First-principles data

## Cu2TeI4 (space group I4/m)
HSE06 results
calculated minimum vertical gap between the valence and conduction bands: 2.10 eV
calculated band gap with SOC: 1.87 eV
calculated minimum direct band gap with spin-orbit coupling: 1.89 eV

## ScCr2VO6 (scandium chromium vanadium oxide) (space group R3)
HSE06 results
calculated minimum vertical gap between the valence and conduction bands: 3.11 eV

## cubic Cu3N
B3LYP results
calculated minimum vertical gap between the valence and conduction bands: 2.37 eV
expt.: Cu3N (Pm-3m): smallest direct gap = 2.22 eV (film, deposited at N2 flow ratio 0.7, 5.0 Pa, Tauc plot)

## PtIrBr7 (platinum iridium bromide) (space group P-1)
r2SCAN+rVV10 results
calculated minimum vertical gap between the valence and conduction bands: 1.20 eV

## scheelite-type KIO4
HSE06+D3 results
calculated minimum vertical gap between the valence and conduction bands: 4.61 eV

## C10H12N2O2 (space group P2_1)
r2SCAN+rVV10 results
calculated minimum vertical gap between the valence and conduction bands: 2.23 eV

## CoSnTeO6 (space group P-31c)
r2SCAN+U results
calculated minimum vertical gap between the valence and conduction bands: 2.45 eV
calculated band gap with SOC: 2.27 eV

## Na3Ho2ErS6 (sodium holmium erbium sulfide) (space group C2/m)
HSE06 results
remark: 4f levels left out
calculated minimum vertical gap between the valence and conduction bands: 3.64 eV

## InPu2F8 (indium plutonium fluoride) (space group Cm)
HSE06 results
calculated minimum vertical gap between the valence and conduction bands: 0.31 eV

## Ge7Si9 (space group P1)
HSE06 results
calculated minimum vertical gap between the valence and conduction bands: 1.07 eV
calculated band gap with SOC: 0.98 eV

## FeP4O12 (space group P2_1)
HSE06 results
calculated minimum vertical gap between the valence and conduction bands: 1.42 eV

## TaNb3Se8 (tantalum niobium selenide) (space group Pm)
HSE06 results
calculated minimum vertical gap between the valence and conduction bands: 0.68 eV

## CoSc7Br12 (cobalt scandium bromide) (space group R-3)
HSE06 results
calculated minimum vertical gap between the valence and conduction bands: 0.68 eV
calculated band gap with SOC: 0.65 eV

## Mn5VO8 (manganese vanadium oxide) (space group C2/m)
r2SCAN+U results
calculated minimum vertical gap between the valence and conduction bands: 1.41 eV

## Rb4Br3F (space group P2/c)
HSE06 results
calculated minimum vertical gap between the valence and conduction bands: 5.37 eV
calculated band gap with SOC: 5.23 eV
calculated minimum direct band gap with spin-orbit coupling: 5.23 eV

## Na2In3GaBr6 (sodium indium gallium bromide) (space group C2/m)
HSE06 results
calculated minimum vertical gap between the valence and conduction bands: 2.20 eV
calculated band gap with SOC: 2.11 eV

## PbInTiI6 (lead indium titanium iodide) (space group P1)
r2SCAN+U+rVV10 results
calculated minimum vertical gap between the valence and conduction bands: 1.34 eV
calculated band gap with SOC: 1.25 eV

## NaSrAmWO6 (space group Cm)
r2SCAN results
calculated minimum vertical gap between the valence and conduction bands: 0.60 eV
calculated band gap with SOC: 0.25 eV

## kesterite-type Cu2ZnGeS4
B3LYP results
calculated minimum vertical gap between the valence and conduction bands: 2.03 eV
expt.: band gap = 2.25 eV (single crystal, spectroscopic ellipsometry at room temperature)

## CaV4O9 (calcium vanadium oxide) (space group P4/n)
r2SCAN+U results
calculated minimum vertical gap between the valence and conduction bands: 2.33 eV

## NaV2O5 (sodium vanadium oxide) (space group Pmn2_1)
HSE06 results
calculated minimum vertical gap between the valence and conduction bands: 2.21 eV
expt.: NaV2O5 (Pmmn): optical gap = 0.9 eV (single crystal, 300 K, ellipsometry)

## NaScSn2Cl8 (sodium scandium tin chloride) (space group P2/m)
HSE06 results
calculated minimum vertical gap between the valence and conduction bands: 3.57 eV
calculated band gap with SOC: 3.48 eV
calculated minimum direct band gap with spin-orbit coupling: 3.53 eV

## CIF3 (space group Cmce)
HSE06 results
calculated minimum vertical gap between the valence and conduction bands: 4.73 eV
calculated band gap with SOC: 4.37 eV
calculated minimum direct band gap with spin-orbit coupling: 4.53 eV

## LiCaI3 (space group P21/m)
HSE06 results
calculated minimum vertical gap between the valence and conduction bands: 4.76 eV
calculated band gap with SOC: 4.47 eV
calculated minimum direct band gap with spin-orbit coupling: 4.47 eV

## Na6GeI8 (space group Fm-3m)
HSE06 results
calculated minimum vertical gap between the valence and conduction bands: 3.79 eV
calculated band gap with SOC: 3.51 eV
calculated minimum direct band gap with spin-orbit coupling: 3.66 eV

## CdZn3Sb8 (cadmium zinc antimonide) (space group C2)
HSE06 results
calculated minimum vertical gap between the valence and conduction bands: 1.17 eV

## Ca3(SeO4)(TeO3)2 (space group P2_1)
HSE06 results
calculated minimum vertical gap between the valence and conduction bands: 5.33 eV
calculated band gap with SOC: 5.21 eV
calculated minimum direct band gap with spin-orbit coupling: 5.32 eV

## Cd2Ge2AsP3 (space group P222_1)
HSE06 results
calculated minimum vertical gap between the valence and conduction bands: 1.32 eV

## Na2PdF5 (space group C2/m)
HSE06 results
calculated minimum vertical gap between the valence and conduction bands: 3.02 eV

## Re2SCl8 (space group C2/m)
HSE06 results
calculated minimum vertical gap between the valence and conduction bands: 1.05 eV
calculated band gap with SOC: 0.72 eV
calculated minimum direct band gap with spin-orbit coupling: 1.03 eV

## NaNpF6 (sodium neptunium fluoride) (space group Fm-3m)
HSE06 results
calculated minimum vertical gap between the valence and conduction bands: 3.50 eV

## C14H22CoN4O12 (space group P-1)
HSE06 results
calculated minimum vertical gap between the valence and conduction bands: 3.99 eV